Calculated properties

formula	symmetry	system	functional	volume [Å³ per atom]	lab value
LaSc4S6	Cmcm	-	r2SCAN meta-GGA	19.9	-
Ca2In	No. 139	-	optB88-vdW	33.0	Ca2In (Pnma): volume = 32.53 Å³/atom (diffraction)
Sc2ZrCo4Ge4	No. 71	-	r2SCAN meta-GGA	15.1	-
Mn2SiTe4	Pccm	-	r2SCANh	34.4	-
D019 Fe3Ga	P63/mmc	-1.5% biaxial strain in the (0001) plane	DFT (PBEsol)	11.3	unstrained Fe3Ga (Pm-3m): volume = 12.45 Å³/atom (diffraction)
BaIn2Se4	No. 66	-	r2SCAN+rVV10	31.2	-
Er5Sb3	Pnma	-	r2SCAN+rVV10	26.6	volume = 26.66 Å³/atom (diffraction)
Ga2In2P3As	No. 119	-	PET-OMAD-S (machine-learned potential)	23.4	-